First-principles data

[HSE06+BSE] wolframite-type MgWO4 (P2/c), +0.8% (001) biaxial strain: binding energy of the lowest zero-momentum exciton = 1.026 eV, lowest dipole-allowed exciton energy = 4.022 eV, index of refraction n at a wavelength of 589 nm accounting for electron-hole attraction = 2.201 [lab value: unstrained MgWO4 (P2/c): refractive index = 2.2027 (at 633 nm, greatest principal value, prism coupler)]